Simulation summary

When AgCrO$_{8}$S$_{2}$ (C2/m) is calculated with r²SCAN+U, the constant-volume heat capacity at 50 K is 43 J/(mol K), the constant-volume heat capacity at 100 K is 90 J/(mol K), the constant-volume heat capacity at 200 K is 154 J/(mol K), the constant-volume heat capacity at 298 K is 194 J/(mol K), the constant-volume heat capacity at 600 K is 257 J/(mol K) and the constant-volume heat capacity at 1000 K is 282 J/(mol K).

We ran r²SCAN on Fe$_{2}$Na$_{3}$S$_{4}$ (Pnma) and found that its constant-volume heat capacity at 50 K is 58.5 J/(mol K), its constant-volume heat capacity at 100 K is 129.6 J/(mol K), its constant-volume heat capacity at 200 K is 189.0 J/(mol K), its constant-volume heat capacity at 298 K is 207.0 J/(mol K), its constant-volume heat capacity at 600 K is 219.6 J/(mol K) and its constant-volume heat capacity at 1000 K is 223.2 J/(mol K).

When AlBaInTe$_{4}$ (P4/nbm) is calculated with r²SCAN+rVV10, the constant-volume heat capacity at 50 K is 88.9 J/(mol K), the constant-volume heat capacity at 100 K is 133.7 J/(mol K), the constant-volume heat capacity at 200 K is 160.3 J/(mol K), the constant-volume heat capacity at 298 K is 168.0 J/(mol K), the constant-volume heat capacity at 600 K is 172.9 J/(mol K) and the constant-volume heat capacity at 1000 K is 174.3 J/(mol K).

When Al$_{2}$O$_{5}$Ti (Cmc2$_{1}$) is calculated with r²SCAN, the constant-volume heat capacity at 50 K is 8.8 J/(mol K), the constant-volume heat capacity at 100 K is 36.8 J/(mol K), the constant-volume heat capacity at 200 K is 96.8 J/(mol K), the constant-volume heat capacity at 298 K is 135.2 J/(mol K), the constant-volume heat capacity at 600 K is 178.4 J/(mol K) and the constant-volume heat capacity at 1000 K is 191.2 J/(mol K). Measurements on Al2O5Ti (Cmcm) find a heat capacity of 130 J/(mol K) (ceramic, 298 K).

We ran r²SCAN+U on AgMnO2 (C2/m) and found that its constant-volume heat capacity at 50 K is 17.6 J/(mol K), its constant-volume heat capacity at 100 K is 37.2 J/(mol K), its constant-volume heat capacity at 200 K is 65.2 J/(mol K), its constant-volume heat capacity at 298 K is 79.6 J/(mol K), its constant-volume heat capacity at 600 K is 93.6 J/(mol K) and its constant-volume heat capacity at 1000 K is 97.6 J/(mol K).

We ran r²SCAN+rVV10 on B$_{2}$Ba$_{2}$S$_{6}$Sr (C2/m) and found that its constant-volume heat capacity at 50 K is 86 J/(mol K), its constant-volume heat capacity at 100 K is 151 J/(mol K), its constant-volume heat capacity at 200 K is 206 J/(mol K), its constant-volume heat capacity at 298 K is 231 J/(mol K), its constant-volume heat capacity at 600 K is 260 J/(mol K) and its constant-volume heat capacity at 1000 K is 268 J/(mol K).

We ran r²SCAN+U on CsMnF$_{4}$·2H$_{2}$O (C2/c) and found that its constant-volume heat capacity at 50 K is 55 J/(mol K), its constant-volume heat capacity at 100 K is 103 J/(mol K), its constant-volume heat capacity at 200 K is 162 J/(mol K), its constant-volume heat capacity at 298 K is 194 J/(mol K), its constant-volume heat capacity at 600 K is 238 J/(mol K) and its constant-volume heat capacity at 1000 K is 259 J/(mol K).

When UO$_{2}$(H$_{2}$PO$_{2}$)$_{2}$·H$_{2}$O (P2$_{1}$/c) is calculated with r²SCAN+rVV10, the constant-volume heat capacity at 50 K is 53 J/(mol K), the constant-volume heat capacity at 100 K is 109 J/(mol K), the constant-volume heat capacity at 200 K is 173 J/(mol K), the constant-volume heat capacity at 298 K is 216 J/(mol K), the constant-volume heat capacity at 600 K is 294 J/(mol K) and the constant-volume heat capacity at 1000 K is 339 J/(mol K).

When BeGeAsP (I212121) is calculated with r²SCAN, the constant-volume heat capacity at 50 K is 14.4 J/(mol K), the constant-volume heat capacity at 100 K is 38.0 J/(mol K), the constant-volume heat capacity at 200 K is 68.0 J/(mol K), the constant-volume heat capacity at 298 K is 82.0 J/(mol K), the constant-volume heat capacity at 600 K is 94.4 J/(mol K) and the constant-volume heat capacity at 1000 K is 98.0 J/(mol K).

We ran r²SCAN on Mg3(BO3)F3 (P63/m) and found that its constant-volume heat capacity at 50 K is 10 J/(mol K), its constant-volume heat capacity at 100 K is 53 J/(mol K), its constant-volume heat capacity at 200 K is 132 J/(mol K), its constant-volume heat capacity at 298 K is 174 J/(mol K), its constant-volume heat capacity at 600 K is 222 J/(mol K) and its constant-volume heat capacity at 1000 K is 238 J/(mol K).

When CuLaS$_{3}$Sr (Pnma) is calculated with r²SCAN, the constant-volume heat capacity at 50 K is 44.4 J/(mol K), the constant-volume heat capacity at 100 K is 94.2 J/(mol K), the constant-volume heat capacity at 200 K is 130.2 J/(mol K), the constant-volume heat capacity at 298 K is 140.4 J/(mol K), the constant-volume heat capacity at 600 K is 147.0 J/(mol K) and the constant-volume heat capacity at 1000 K is 148.8 J/(mol K).

When Se$_{2}$SiSr$_{2}$Te$_{2}$ (P2$_{1}$/m) is calculated with r²SCAN+rVV10, the constant-volume heat capacity at 50 K is 83.3 J/(mol K), the constant-volume heat capacity at 100 K is 128.1 J/(mol K), the constant-volume heat capacity at 200 K is 156.1 J/(mol K), the constant-volume heat capacity at 298 K is 165.2 J/(mol K), the constant-volume heat capacity at 600 K is 172.2 J/(mol K) and the constant-volume heat capacity at 1000 K is 173.6 J/(mol K).

When As$_{4}$Sr$_{3}$ (Fdd2) is calculated with r²SCAN+rVV10, the constant-volume heat capacity at 50 K is 72.8 J/(mol K), the constant-volume heat capacity at 100 K is 131.6 J/(mol K), the constant-volume heat capacity at 200 K is 161.7 J/(mol K), the constant-volume heat capacity at 298 K is 168.7 J/(mol K), the constant-volume heat capacity at 600 K is 172.9 J/(mol K) and the constant-volume heat capacity at 1000 K is 174.3 J/(mol K).

When Ba$_{3}$Fe$_{2}$O$_{9}$Rh (P6$_{3}$mc) is calculated with r²SCAN+U, the constant-volume heat capacity at 50 K is 61 J/(mol K), the constant-volume heat capacity at 100 K is 150 J/(mol K), the constant-volume heat capacity at 200 K is 260 J/(mol K), the constant-volume heat capacity at 298 K is 309 J/(mol K), the constant-volume heat capacity at 600 K is 356 J/(mol K) and the constant-volume heat capacity at 1000 K is 368 J/(mol K).

When AgP$_{2}$ (P2$_{1}$/c) is calculated with r²SCAN, the constant-volume heat capacity at 50 K is 21.0 J/(mol K), the constant-volume heat capacity at 100 K is 38.1 J/(mol K), the constant-volume heat capacity at 200 K is 57.6 J/(mol K), the constant-volume heat capacity at 298 K is 65.7 J/(mol K), the constant-volume heat capacity at 600 K is 72.3 J/(mol K) and the constant-volume heat capacity at 1000 K is 73.8 J/(mol K). When AgP2 (P21/c) is measured, the heat capacity is 72.6 J/(mol K) (298.15 K).

We ran r²SCAN+U on FeMg$_{14}$O$_{16}$Zn (Pmmm) and found that its constant-volume heat capacity at 50 K is 22 J/(mol K), its constant-volume heat capacity at 100 K is 150 J/(mol K), its constant-volume heat capacity at 200 K is 445 J/(mol K), its constant-volume heat capacity at 298 K is 598 J/(mol K), its constant-volume heat capacity at 600 K is 739 J/(mol K) and its constant-volume heat capacity at 1000 K is 778 J/(mol K).

When Ba$_{2}$GdNbO$_{6}$ (I4/m) is calculated with r²SCAN, the constant-volume heat capacity at 50 K is 57 J/(mol K), the constant-volume heat capacity at 100 K is 118 J/(mol K), the constant-volume heat capacity at 200 K is 181 J/(mol K), the constant-volume heat capacity at 298 K is 210 J/(mol K), the constant-volume heat capacity at 600 K is 238 J/(mol K) and the constant-volume heat capacity at 1000 K is 245 J/(mol K).

We ran r²SCAN on MgO$_{4}$S (Pnma) and found that its constant-volume heat capacity at 50 K is 12.0 J/(mol K), its constant-volume heat capacity at 100 K is 37.8 J/(mol K), its constant-volume heat capacity at 200 K is 72.6 J/(mol K), its constant-volume heat capacity at 298 K is 94.2 J/(mol K), its constant-volume heat capacity at 600 K is 127.2 J/(mol K) and its constant-volume heat capacity at 1000 K is 140.4 J/(mol K). When MgO4S (phase not stated) is measured, the heat capacity is 95.6 J/(mol K) (298 K).

When InO$_{8}$P$_{2}$Y (I$\bar{4}$m2) is calculated with r²SCAN, the constant-volume heat capacity at 50 K is 25 J/(mol K), the constant-volume heat capacity at 100 K is 80 J/(mol K), the constant-volume heat capacity at 200 K is 155 J/(mol K), the constant-volume heat capacity at 298 K is 198 J/(mol K), the constant-volume heat capacity at 600 K is 260 J/(mol K) and the constant-volume heat capacity at 1000 K is 283 J/(mol K).

We ran r²SCAN on BBrN$_{2}$Sr$_{2}$ (R$\bar{3}$m) and found that its constant-volume heat capacity at 50 K is 41.4 J/(mol K), its constant-volume heat capacity at 100 K is 74.4 J/(mol K), its constant-volume heat capacity at 200 K is 104.4 J/(mol K), its constant-volume heat capacity at 298 K is 118.2 J/(mol K), its constant-volume heat capacity at 600 K is 135.6 J/(mol K) and its constant-volume heat capacity at 1000 K is 143.4 J/(mol K).

We ran r²SCAN+U on AgCrCuF$_{6}$ (C2/c) and found that its constant-volume heat capacity at 50 K is 47.7 J/(mol K), its constant-volume heat capacity at 100 K is 99.9 J/(mol K), its constant-volume heat capacity at 200 K is 162.0 J/(mol K), its constant-volume heat capacity at 298 K is 189.9 J/(mol K), its constant-volume heat capacity at 600 K is 214.2 J/(mol K) and its constant-volume heat capacity at 1000 K is 220.5 J/(mol K).

We ran r²SCAN+rVV10 on C6H4LiNO3 (C2/c) and found that its constant-volume heat capacity at 50 K is 32 J/(mol K), its constant-volume heat capacity at 100 K is 63 J/(mol K), its constant-volume heat capacity at 200 K is 112 J/(mol K), its constant-volume heat capacity at 298 K is 158 J/(mol K), its constant-volume heat capacity at 600 K is 250 J/(mol K) and its constant-volume heat capacity at 1000 K is 308 J/(mol K).

We ran r²SCAN on BiO$_{14}$Ru$_{4}$Y$_{3}$ (R$\bar{3}$m) and found that its constant-volume heat capacity at 50 K is 62 J/(mol K), its constant-volume heat capacity at 100 K is 172 J/(mol K), its constant-volume heat capacity at 200 K is 341 J/(mol K), its constant-volume heat capacity at 298 K is 429 J/(mol K), its constant-volume heat capacity at 600 K is 513 J/(mol K) and its constant-volume heat capacity at 1000 K is 535 J/(mol K).

We ran r²SCAN on Cs$_{2}$O$_{4}$U (I4/mmm) and found that its constant-volume heat capacity at 50 K is 53.9 J/(mol K), its constant-volume heat capacity at 100 K is 95.2 J/(mol K), its constant-volume heat capacity at 200 K is 135.1 J/(mol K), its constant-volume heat capacity at 298 K is 151.9 J/(mol K), its constant-volume heat capacity at 600 K is 168.0 J/(mol K) and its constant-volume heat capacity at 1000 K is 172.2 J/(mol K). Experiment gives it a heat capacity of 152.7 J/(mol K) (298.15 K, calorimetry).